DFT results

- RhPt6Au in P4/mmm, #123, neutral platinum-on-gold antisite, 32-atom supercell: r2SCAN-L density of states within about 0.4 eV of the Fermi energy 1.520 states/eV per atom
- YbCl2 in Pbca, #61: GGA-PBE lattice parameter along the a axis 6.732 Å, b 13.221 Å, lattice constant c 6.946 Å [observed: a = 6.7, b = 13.18, c = 6.96 Å (diffraction, on the paper's own axes)]
- C18H14Cl2CoN2 in P2/c: r2SCAN+rVV10 shifted to the HSE06 gap n (λ = 589 nm, E at 11° to a) 1.66, refractive index at 589 nm for light polarized along b 1.97, RI at 589 nm (16° from the c axis) 2.01
- TaNbWMn in F-43m, #216: r²SCAN net spin moment 0.17 μ_B/atom